DFT results

In experiments on unstrained KNaMg2Si4O10F2 (C2/m), the volume is 12.02 Å³/atom (diffraction). At the PET-MAD-S 1.6 (machine-learned potential) level, shirokshinite (KNaMg2Si4O10F2) (-1.5% [100] uniaxial strain) shows an atomic volume of 12 Å3/atom.
At the PBEsol level, trigonal Ca2IrZn6 in P-3m1, no. 164 shows an atomic volume of 17 Å3/atom.
At the r2SCAN level, Ce2Ni5C3 in P4/mbm shows an atomic volume of 13 Å3/atom.
At the r2SCAN+U+rVV10 level, monoclinic RbLiCoCl4 in P2_1/m, no. 11 shows an atomic volume of 25 Å3/atom.
According to vdW-DF2, cubic TaMoW2 in Fm-3m, no. 225 has an atomic volume of 17 Å3/atom.
According to r2SCAN, cubic CuInGa in F-43m, no. 216 has an atomic volume of 18 Å3/atom.
According to r2SCAN, tetragonal BaMnCoP2 in I-4m2, no. 119 has an atomic volume of 19 Å3/atom.
Measurements on TbPdTl (P-62m) find a volume of 21.80 Å³/atom (diffraction). According to r2SCAN, TbPdTl in P-62m has an atomic volume of 22 Å3/atom.
According to r2SCAN+rVV10, trigonal SrCaN in P3m1, no. 156 has an atomic volume of 26 Å3/atom.
According to PET-OMat-S (machine-learned potential), triclinic AlIn2GaS2Se4 in P1, no. 1 has an atomic volume of 28 Å3/atom.
At the r2SCAN level, tetragonal Ti4VRh3 in I4/mmm, no. 139 shows an atomic volume of 15 Å3/atom.
At the r2SCAN level, monoclinic Ni8RhIr2 in C2/m, no. 12 shows an atomic volume of 12 Å3/atom.